Calculated properties

* orthorhombic Y5AsP3 (Cmcm, orthorhombic): hybrid DFT (HSE06) maximum atomic magnetic moment μ_max 0.06 μB, spontaneous magnetization 0.00 T
* monoclinic AlRuVO5 (P2/c, monoclinic): r²SCAN+U maximum atomic magnetic moment μ_max 1.26 μB, spontaneous magnetization 0.00 T, unsigned degree of spin polarisation at E_F 100 %
* monoclinic Ti5Ta2Nb5 (C2/m, monoclinic): DFT (r2SCAN) (remark: the magnetic order is undecided) maximum atomic magnetic moment μ_max 0.52 μB, spontaneous magnetization 0.00 T, unsigned degree of spin polarisation at E_F 0.00 %, min(E_non-FM) − E_FM -1 meV per magnetic atom
* NiAs-type CrTe: DFT (r2SCAN) maximum atomic magnetic moment μ_max 3.86 μB, spontaneous magnetization 0.98 T, unsigned degree of spin polarisation at E_F 100 %, min(E_non-FM) − E_FM 90 meV per magnetic atom; vs expt.: ordered moment = 2.45 μB (NiAs type, for Cr), saturation magnetisation = 0.31 T (hexagonal pyrrhotite structure, 298 K)
* monoclinic Sm5YN4 (P2/c, monoclinic): DFT (r2SCAN) (remark: 4f moments left out; the magnetic order is undecided) maximum atomic magnetic moment μ_max 0.38 μB, spontaneous magnetization 0.00 T, unsigned degree of spin polarisation at E_F 0.00 %, min(E_non-FM) − E_FM -4 meV per magnetic atom
* Zr7Sn16TcO47F (Cm): PBE0 (remark: the magnetic order is undecided) maximum atomic magnetic moment μ_max 2.51 μB, spontaneous magnetization 0.05 T
* CuVF4 (P21/c): DFT (r2SCAN) maximum atomic magnetic moment μ_max 1.77 μB, spontaneous magnetization 0.34 T, min(E_non-FM) − E_FM 30 meV per magnetic atom
* tetragonal Ti2FeHg (P4/nmm, tetragonal): DFT (r2SCAN) maximum atomic magnetic moment μ_max 1.90 μB, spontaneous magnetization 0.00 T, unsigned degree of spin polarisation at E_F 0.00 %
* rhombohedral Pr2NpO4Se (R-3m, rhombohedral): r²SCAN+U (remark: 4f moments left out; the magnetic order is undecided) maximum atomic magnetic moment μ_max 2.70 μB, spontaneous magnetization 0.25 T, min(E_non-FM) − E_FM 0.0 meV per magnetic atom
* hexagonal NdHfAl2 (P6_3/mmc, hexagonal): DFT (r2SCAN) (remark: 4f moments left out; the magnetic order is undecided) maximum atomic magnetic moment μ_max 0.17 μB, spontaneous magnetization 0.04 T, unsigned degree of spin polarisation at E_F 41 %, min(E_non-FM) − E_FM 2 meV per magnetic atom
* orthorhombic Zn2Ni2O5 (Cmm2, orthorhombic): r²SCAN+U (remark: the magnetic order is undecided) maximum atomic magnetic moment μ_max 1.61 μB, spontaneous magnetization 0.21 T, unsigned degree of spin polarisation at E_F 41 %, min(E_non-FM) − E_FM -3 meV per magnetic atom
* orthorhombic CuGeO3 (Pnma, orthorhombic): r²SCANh maximum atomic magnetic moment μ_max 0.72 μB, spontaneous magnetization 0.00 T, min(E_non-FM) − E_FM -27 meV per magnetic atom
* rhombohedral Li2RuNbO6 (R3, rhombohedral): DFT (r2SCAN) maximum atomic magnetic moment μ_max 1.44 μB, spontaneous magnetization 0.00 T, min(E_non-FM) − E_FM -48 meV per magnetic atom
* monoclinic Y4CoSi2 (C2, monoclinic): DFT (r2SCAN) maximum atomic magnetic moment μ_max 1.55 μB, spontaneous magnetization 0.00 T, unsigned degree of spin polarisation at E_F 0.00 %, min(E_non-FM) − E_FM -8 meV per magnetic atom
* triclinic Na2Ni3O5 (P-1, triclinic): r²SCAN+U+rVV10 maximum atomic magnetic moment μ_max 1.67 μB, spontaneous magnetization 0.00 T, min(E_non-FM) − E_FM -44 meV per magnetic atom
* cubic Fe7PtN2 (Fm-3m, cubic): DFT (r2SCAN) maximum atomic magnetic moment μ_max 3.12 μB, spontaneous magnetization 2.04 T, unsigned degree of spin polarisation at E_F 46 %, min(E_non-FM) − E_FM 94 meV per magnetic atom
* monoclinic Cu3VS3 (C2/m, monoclinic): r²SCAN+rVV10 maximum atomic magnetic moment μ_max 1.92 μB, spontaneous magnetization 0.22 T, unsigned degree of spin polarisation at E_F 99 %, min(E_non-FM) − E_FM 7.5 meV per magnetic atom
* rhombohedral HfVF6 (R-3, rhombohedral): DFT (r2SCAN) maximum atomic magnetic moment μ_max 2.26 μB, spontaneous magnetization 0.00 T, min(E_non-FM) − E_FM -2 meV per magnetic atom
* BaCrMoTe4 (P-1): DFT (r2SCAN) maximum atomic magnetic moment μ_max 3.48 μB, spontaneous magnetization 0.00 T, unsigned degree of spin polarisation at E_F 0.00 %
* La2CuO4 (Cmce): r²SCAN+U maximum atomic magnetic moment μ_max 0.60 μB, spontaneous magnetization 0.00 T, min(E_non-FM) − E_FM -181 meV per magnetic atom; vs expt.: ordered moment = 0.5 μB (for Cu, approximate)
* Laves phase U2Fe3Ge (P63/mmc): DFT (r2SCAN) maximum atomic magnetic moment μ_max 2.33 μB, spontaneous magnetization 0.25 T, unsigned degree of spin polarisation at E_F 44 %; vs expt.: saturation moment per atom = 0.1667 μB (2 K, magnetisation)
* orthorhombic Eu2Si (Pnma, orthorhombic): DFT (r2SCAN) maximum atomic magnetic moment μ_max 6.86 μB, spontaneous magnetization 1.88 T, unsigned degree of spin polarisation at E_F 100 %, min(E_non-FM) − E_FM 21 meV per magnetic atom
* rhombohedral Mn2FeCr3O8 (R-3m, rhombohedral): r²SCAN+U maximum atomic magnetic moment μ_max 4.00 μB, spontaneous magnetization 0.00 T, min(E_non-FM) − E_FM -66 meV per magnetic atom; vs expt.: MnFe0.5Cr1.5O4 (alloy, Fd-3m): saturation moment per atom = 0.11 μB
* hexagonal Zr6FeBi2 (P-62m, hexagonal): DFT (r2SCAN) maximum atomic magnetic moment μ_max 2.08 μB, spontaneous magnetization 0.00 T, unsigned degree of spin polarisation at E_F 0.00 %, min(E_non-FM) − E_FM -6 meV per magnetic atom
* rhombohedral AgZn7Ni8O16 (R-3m, rhombohedral): r²SCAN+U (remark: the magnetic order is undecided) maximum atomic magnetic moment μ_max 1.69 μB, spontaneous magnetization 0.11 T, unsigned degree of spin polarisation at E_F 100 %, min(E_non-FM) − E_FM -3 meV per magnetic atom
* CaY2NiO5 (P21/c): r²SCAN+U maximum atomic magnetic moment μ_max 1.61 μB, spontaneous magnetization 0.00 T, min(E_non-FM) − E_FM -7.8 meV per magnetic atom
* monoclinic Mn3Ga2O8 (C2/m, monoclinic): r²SCAN+U (remark: the magnetic order is undecided) maximum atomic magnetic moment μ_max 3.35 μB, spontaneous magnetization 0.93 T, min(E_non-FM) − E_FM 1 meV per magnetic atom
* trigonal Gd2Mg2O5 (P-3m1, trigonal): DFT (r2SCAN) maximum atomic magnetic moment μ_max 6.81 μB, spontaneous magnetization 0.00 T, min(E_non-FM) − E_FM -4.5 meV per magnetic atom
* Fe2AsSe3 (Pm): DFT (r2SCAN) maximum atomic magnetic moment μ_max 1.13 μB, spontaneous magnetization 0.00 T, unsigned degree of spin polarisation at E_F 0.00 %, min(E_non-FM) − E_FM -6 meV per magnetic atom
* TaReMnB2 (P4/mbm): DFT (r2SCAN) maximum atomic magnetic moment μ_max 2.61 μB, spontaneous magnetization 0.00 T, unsigned degree of spin polarisation at E_F 0.00 %, min(E_non-FM) − E_FM -51 meV per magnetic atom
* monoclinic CuSnO3 (Cc, monoclinic): r²SCAN+rVV10 maximum atomic magnetic moment μ_max 0.65 μB, spontaneous magnetization 0.00 T, min(E_non-FM) − E_FM -12 meV per magnetic atom
* orthorhombic CdNpO4 (Cmmm, orthorhombic): DFT (r2SCAN) maximum atomic magnetic moment μ_max 0.94 μB, spontaneous magnetization 0.00 T, min(E_non-FM) − E_FM -7 meV per magnetic atom